Crystal  Space group  System  Theory  Remark  Result  expt.
CrF₄Li  Cmmm  -  derived from harmonic phonons (r2SCAN+U, with PBEsol+U's Born charges)  -  harmonic heat capacity per volume at 298 K by r2SCAN+U 3.12 MJ/(m³·K)  -
InSe₂Tl  P2/m  -  r2SCAN+rVV10  without LO-TO splitting  highest zone-center phonon frequency 175 cm⁻¹  -
VNiB  Cmcm  -  DFT (r2SCAN)  -  energy above competing phases 43 meV/atom; states at Fermi level 0.61 per eV per atom  -
Al₄As₃P  P-4m2  -  DFT (r2SCAN)  -  hole mass (harmonic mean over directions) 0.289 m_e; shear modulus (Hill average) 46.35 GPa; Young's modulus (Hill average) 116.5 GPa; elastic constant C11 150.7 GPa; elastic constant C12 30.35 GPa  -
TiCuGa  P63/mmc  -  DFT (r2SCAN)  -  density 6.99 g/cm³; energy above competing phases -27 meV/atom; cohesive energy 4.19 eV/atom; states at Fermi level 0.61 per eV per atom  -
SnSr₂  Pnma  -  PET-OMAD-S (machine-learned potential)  -  volume 36.5 Å³ per atom  volume 37.95 Å³/atom (diffraction)
C1b MnPtSn  -  -  DFT-PBE  -  density 10.20 g/cm³; energy above competing phases 78 meV/atom; cohesive energy 4.51 eV/atom; states at Fermi level 0.68 per eV per atom  -
F₆TiTl₂  P-3m1  -  DFT (r2SCAN)  -  formation energy -3.00 eV per atom  -
Au₂GeLaSi  I4mm  -  DFT (r2SCAN)  -  net magnetic moment 0.00 μB per atom  -
As₆Ir₄K₅Zn₂(001) surface  I4/mmm  -  r2SCAN+rVV10  -  surface energy 0.10 J/m²  -
CNRbS  Pbcm  -  r2SCAN+rVV10  -  formation energy -0.55 eV per atom  formation enthalpy -54 kcal/mol (thiocyanate)
Al₆Sc₃Si₂  C2/m  -  DFT-PBE  -  volume 17.4 Å³ per atom  -
AlCu₂RuSi  Cmcm  -  DFT (r2SCAN)  -  computed band gap 0.00 eV  -
CrCuS₂  R3m  -  DFT (r2SCAN)  -  formation energy -0.77 eV per atom  -
HgO₄Zn₃  I-4m2  -  hybrid DFT (HSE06)  -  computed least direct gap 2.50 eV  -
Al₂O₄Zn spinel  -  +0.8% uniaxial strain parallel to [001]  DFT (LDA)  -  energy relative to the unstrained cell 0.359 meV/atom; uniaxial stress, positive in tension 1.563 GPa  -
GaTeI  P3m1  -  r2SCAN with spin-orbit coupling  -  spin splitting at the valence edge in r2SCAN 0.000 meV; Rashba coefficient of the valence edge in r2SCAN 0.00 eV Å; spin splitting at the conduction edge in r2SCAN 43 meV; Rashba coefficient of the conduction edge in r2SCAN 1.20 eV Å; share of the conduction edge's spins on one axis in r2SCAN 50 %  -
Si, doped with 10^19.3 cm⁻³ Ga, grown at 950 °C  -  -  HSE (25% exact exchange in Si, 33% in Ge) defect energies with mass action  an upper limit  log10 of the compensating charge per cm³ 12  -
BiNaSr  P4/nmm  -  DFT (r2SCAN)  -  formation energy -0.90 eV per atom  -
GeSSeSr  Cmc2₁  -  r2SCAN+rVV10  -  volume 24.6 Å³ per atom  -
CoLi₄O₆Sn  C2  double counting: following, kelvin: 600  PBEsol+DMFT at 600 K, paramagnetic  -  gap of the paramagnet by DMFT 0.8 eV; paramagnet's largest lasting local moment along one axis by DMFT 1.0 μB; largest instantaneous local moment along one axis by DMFT 1.56 μB  -
AlPtTa₆  P-4m2  -  PET-OMat-S (machine-learned potential)  -  bulk modulus 190 GPa  -
BiGaO₃  R3c  -  DFT-PBEsol  -  formation energy -1.57 eV per atom  -
CrO₄Pt  I4₁md  -  PBEsol+DMFT at 600 K  -  magnetic ions' share of the states at the poorer edge of the gap by DMFT, taken as 0 if there is no gap or a wide band sets it 0.0 %  -
AlTi  P-6m2  superlattice with 1/1 periodicity  EAM (force field)  -  volume 17.6 Å³ per atom  -
Cr₃Li₃O₈Si  P2/m  -  PBEsol+DMFT at 600 K  -  magnetic ions' share of the states at the poorer edge of that gap 81 %  -
CaF₄Zn  I4/mcm  -  DFT (r2SCAN)  -  net magnetic moment 0.00 μB per atom  -
Re2BeSi  P4mm  -  DFT (r2SCAN)  -  volume 12.2 Å³ per atom  -
S₂SnSr  R-3m  -  DFT (r2SCAN)  -  computed least direct gap 1.59 eV  -
HoCoPd6  Fm-3m  -  DFT (r2SCAN)  -  density 11.45 g/cm³; energy above competing phases 59 meV/atom; states at Fermi level 0.52 per eV per atom  -
CF₂Sc₂  R-3m  -  DFT (r2SCAN)  -  net magnetic moment 0.00 μB per atom  -
Co₅FeLuP₄  Amm2  -  DFT (r2SCAN)  -  density 8.54 g/cm³; cohesive energy 4.87 eV/atom; states at Fermi level 0.34 per eV per atom  -